DFT results

* C2Ca6CoN7 in P2_12_12, No. 18: r²SCAN (remark: without LO-TO splitting) highest Γ-point phonon frequency 2088 cm^-1
* Te in P3_121, No. 152, uniaxially strained by +0.5% along [0001]: PBEsol+D3(BJ) (remark: doubtful: it relaxed to a cell whose proportions differ from the given one's by over 8%; without LO-TO splitting) highest Γ-point phonon frequency 126 cm^-1; vs experimental value: unstrained Te (P3121): highest zone-centre phonon 141.2 cm⁻¹ (powder, Raman)
* Sr2ZrGeO6 in Fm-3m: PBE0 (remark: without LO-TO splitting) highest Γ-point phonon frequency 852 cm^-1
* CaInAlGe2 in P3m1: PBEsol (remark: without LO-TO splitting) highest Γ-point phonon frequency 269 cm^-1
* Br2CsK in R-3m, No. 166, at 3 GPa: PBEsol (remark: without LO-TO splitting) highest Γ-point phonon frequency 151 cm^-1
* wurtzite AlSb in P63mc, -2.25% biaxial strain in the (0001) plane: PBEsol (remark: without LO-TO splitting) highest Γ-point phonon frequency 329 cm^-1; vs experimental value: unstrained AlSb (F-43m): highest zone-centre phonon 319 cm⁻¹ (infrared reststrahlen reflectivity)
* Cu2H2KO10S2 in C2/m, No. 12: r²SCAN (remark: without LO-TO splitting) highest Γ-point phonon frequency 3618 cm^-1
* Co3Fe2Sn in P-3m1, No. 164, in the unit cell of Fe2Co3Ge: r²SCAN (remark: without LO-TO splitting) highest Γ-point phonon frequency 344 cm^-1
* In5Ni in Pmma, No. 51: MACE-MPA-0 (machine-learned potential) (remark: without LO-TO splitting) highest Γ-point phonon frequency 191 cm^-1
* CoRu2Ta in P4/mmm, No. 123: PBEsol (remark: without LO-TO splitting) highest Γ-point phonon frequency 224 cm^-1
* OScY3 in Pm-3m, No. 221: BEEF-vdW (remark: without LO-TO splitting) highest Γ-point phonon frequency 302 cm^-1
* Ba3O20Si4TeZn6 in C2/m, No. 12: r²SCAN (remark: without LO-TO splitting) highest Γ-point phonon frequency 1010 cm^-1
* O2S in P2_12_12_1, No. 19: r2SCAN+D3(BJ) (remark: without LO-TO splitting) highest Γ-point phonon frequency 1335 cm^-1; vs experimental value: O2S (Aea2): highest zone-centre phonon 1322 cm⁻¹ (infrared absorption)
* Mg3IrO6 in R-3: MACE-MPA-0 (machine-learned potential) (remark: without LO-TO splitting) highest Γ-point phonon frequency 661 cm^-1
* GeRu2Ti in P4/mmm, No. 123: PBEsol (remark: without LO-TO splitting) highest Γ-point phonon frequency 263 cm^-1
* AgAlIrTa in F-43m, No. 216: MACE-MPA-0 (machine-learned potential) (remark: without LO-TO splitting) highest Γ-point phonon frequency 223 cm^-1
* As2Fe2Sr in I4/mmm, No. 139: revPBE+D3 (remark: without LO-TO splitting) highest Γ-point phonon frequency 303 cm^-1; vs experimental value: highest zone-centre phonon 264 cm⁻¹ (tetragonal ThCr2Si2 type, 300 K, polarized Raman scattering)
* GaRuV in I4mm, No. 107: PBEsol (remark: without LO-TO splitting) highest Γ-point phonon frequency 332 cm^-1
* Au2CdS3SeSn in Cm, No. 8: PET-MAD-S 1.6 (machine-learned potential) (remark: without LO-TO splitting) highest Γ-point phonon frequency 347 cm^-1
* Sn3S2Se4 in P-3m1, +4.5% biaxial strain in the (0001) plane: HSE06+D3 (remark: without LO-TO splitting) highest Γ-point phonon frequency 303 cm^-1
* Sr4CdS5 in I4/mmm: r²SCAN (remark: without LO-TO splitting) highest Γ-point phonon frequency 323 cm^-1
* AuCuPt2 in P4mm, No. 99: EAM (force field) (remark: without LO-TO splitting) highest Γ-point phonon frequency 198 cm^-1
* GaCl2I in C2/m: HSE06+D3 (remark: without LO-TO splitting) highest Γ-point phonon frequency 417 cm^-1
* BaAgF5 in P-1: r²SCAN (remark: without LO-TO splitting) highest Γ-point phonon frequency 590 cm^-1